DFT (PBEsol) run on rhombohedral HfSeI2 in R3m, no. 160 (remark: doubtful: it relaxed to a cell whose proportions differ from the given one's by over 8%) finished: volume = 32.5 Å³/atom
DFT (PBEsol) run on tetragonal Mn2GeSe4 in I-42m, no. 121 finished: volume = 23.9 Å³/atom [observed: Mn2GeSe4 (Pnma): volume 23.35 Å³/atom (diffraction)]
DFT (r2SCAN) run on half-Heusler BiCuMg finished: volume = 21.4 Å³/atom
DFT (r2SCAN) run on hexagonal LiSrP in P-6m2, no. 187 finished: volume = 22.5 Å³/atom
DFT (r2SCAN) run on monoclinic In2CuSi2N5 in C2, no. 5 finished: volume = 12.7 Å³/atom
rev-vdW-DF2 run on monoclinic ScInCl6 in C2, no. 5 finished: volume = 26.1 Å³/atom
r2SCAN+D3(BJ) run on trigonal SnHf4S9Se in P3m1, no. 156 finished: volume = 22.6 Å³/atom
r2SCAN+rVV10 run on C15H11N3O3 in Cc finished: volume = 9.6 Å³/atom